Simulation summary

| formula | space group | functional | remark | result | expt. |
|---|---|---|---|---|---|
| wurtzite-derived MoZn$_{3}$N$_{4}$ | - | r²SCANh | - | mean atomic volume 12.1 Å3/atom | volume = 12.33 Å³/atom (295 K, diffraction) |
| CrKF$_{3}$ | No. 62 | HSE | - | calculated E$_{gap}$ 3.81 eV | - |
| Cmcm ZrGe2(021) on P-3m1 Ge2Sb2Te5(0001) | - | r²SCAN+rVV10 | this method failed a lab check: work of separation | interface separation energy 0.456 J/m² | - |
| tetragonal Ta$_{2}$Se(001) on tetragonal LaOBr(001) | - | r²SCAN+rVV10 | this method failed a lab check: work of separation | interface separation energy 0.271 J/m² | - |